According to r²SCANh, MoLiCsO4 (#9) has a volume of 20.3 Å^3/atom.

At the r2SCAN meta-GGA level, WZrC (#156) shows a near-Fermi-level density of states (DOS, window half-width ≈ 0.2 eV) of 0.326 states/eV per atom and an average Fermi velocity of 2.230 10⁵ m/s.

At the DFT (PBE) level, TaNb2TiC4 (#10) (ε_biax = +2.4% in the (100) plane, all other strains zero) shows a near-Fermi-level density of states (DOS, window half-width ≈ 0.2 eV) of 0.365 states/eV per atom, an elastic strain energy of 25.51 meV per atom and a mean in-plane normal stress in the tension-positive convention of 15.24 GPa.

At the revPBE level, ReW (#221) (remark: doubtful) shows an average Fermi velocity of 5.877 10⁵ m/s.

At the r2SCAN meta-GGA level, γ-AlTi shows an in-plane ρλ product of 8.543 10⁻¹⁶ Ω m² and a ρλ product along [001] of 10.63 10⁻¹⁶ Ω m².

At the r2SCAN meta-GGA level, HfSnO4 (P21/c) shows a shortest nearest-neighbor distance of 2.055 Å.

According to DFT (PBEsol), TiSiC2 (P3m1) has a static εr of 19.6.

At the DFT (PBEsol) level, trogtalite (CoSe2) shows a compression modulus of 130 GPa.

At the r2SCAN meta-GGA level, CrB-type CaSi ((001) biaxial strain, ε = +1.6%) shows a calculated E_gap of 0.00 eV.

At the MACE-MPA-0+D3(BJ) (machine-learned potential) level, YAlN2 (P3m1) shows a volume of 14.1 Å^3/atom.

According to r2SCAN meta-GGA, ZnCuP (#216) has a magnetic moment per atom of 0.00 μB/atom.

At the DFT (PBEsol) level, marcasite-type FeSe2 (Pnnm) (-1% uniaxial strain along [001]) shows a longest Se–X distance (X = first-shell neighbor) of 2.563 Å and a mean transverse strain ε_trans of 0.247 %.

At the r²SCAN+U+rVV10 level, Ni2CdO4 (#141) shows a volume of 10.9 Å^3/atom.

At the r²SCAN+rVV10, averaged at 300 K level, SrNaSb (#62) shows a mean hole effective mass mh* of 0.68 mₑ.

According to HSE06 hybrid DFT, HgLi2O2 (#70) has a calculated E_gap of 3.68 eV.

According to r2SCAN meta-GGA, NbPS (#71) has a volume of 16.4 Å^3/atom. When it is measured, the volume is 16.08 Å³/atom (diffraction).

According to Boltzmann equation in PET-MAD, on a structure that the potential relaxed and DFT didn't, CaKAs (#216) (temperature: 300) has a proportion of lattice thermal conductivity due to interband phonon tunnelling at 300 K (Boltzmann transport, machine-learned interatomic potential) of 7 %, a MLIP-BTE ratio of four-phonon to total scattering for heat-conducting modes at T = 300 K of 17 % and a phonon mean-free-path at a normalised accumulated thermal conductivity of 0.5 at 300 K (Peierls–Boltzmann equation, ML interatomic potential) of 15.3 nm.

At the DFT (PBE) level, VTa2O6 (#136) shows a theoretical density of 8.03 g/cc and an E_coh of 7.12 eV per atom.

According to r2SCAN meta-GGA, Ca2AuSb (Fm-3m) has a theoretical density of 6.31 g/cc and an E_coh of 3.56 eV per atom.

At the DFT (PBE) level, Zn3Mn5O12 (P1) shows a theoretical density of 5.48 g/cc, an energy relative to competing phases of 19 meV per atom and an E_coh of 4.61 eV per atom.

According to r²SCAN+rVV10, MnCu2Cl6 (#58) has a volume of 20.8 Å^3/atom.

At the PET-OMAD-S (machine-learned potential) level, bcc K (pressure: 6 GPa) shows a polycrystalline longitudinal sound velocity of 3.857 km/s, an isotropic aggregate VS of 1.426 km/s and a θD^el of 142.5 K. In the lab, K (Im-3m) at ambient pressure shows a transverse speed of sound of 1.22 km/s (293 K) and a Debye temperature of 100 K (approximate value). In the lab, K (bcc, Im-3m) at ambient pressure shows a longitudinal speed of sound of 2600 m/s (293 K).

At the r2SCAN meta-GGA level, Sn2AuP2 (#166) shows a ΔEf of -0.02 eV per atom.

According to r2SCAN meta-GGA, PbInPd3Se2 (#166) has a theoretical density of 9.09 g/cc, an energy relative to competing phases of 78 meV per atom, an E_coh of 3.69 eV per atom and a density of states at the Fermi energy of 0.71 per eV per atom.